NdTl₃ (Pm3̄m) / r2SCAN meta-GGA / average volume per atom 28 A^3/atom; vs observed: volume = 26.57 Å³/atom (diffraction)
Ba2NdRuO6 (Fm-3m) / r2SCAN meta-GGA (remark: 4f levels left out) / formation energy relative to the convex hull 0.0 meV atom⁻¹ / crystal density 6.62 g cm⁻³ / M_tot (excl. 4f) 0.00 μB per formula unit
LiLu₂RuO₆ (P2₁/c) / HSE06 hybrid DFT (remark: without LO-TO splitting) / highest-frequency Γ mode without LO–TO splitting 715 cm-1
Sc₂Pt₃Si₂ (Pbam) / r2SCAN meta-GGA / C44 102 GPa / C55 106 GPa / C66 110 GPa
Ag2Mg29GeO32 (Cmmm) / r2SCAN meta-GGA / bulk elastic modulus 162 GPa
Ag₄CuF₇ (C2/m) / HSE06 hybrid DFT / calculated bandgap Eg for a single spin orientation 2.75 eV
Sc10In3Bi3 (P-62m) / r2SCAN meta-GGA / closest Sc–In contact distance 2.91 Å / closest Sc–Bi contact distance 2.93 Å / distance between nearest scandium atoms 2.98 Å
Rh₂CdLi₃ (Cmmm) / DFT-LDA / D(E) averaged from about 0.2 eV below to about 0.2 eV above EF 0.437 states/eV per atom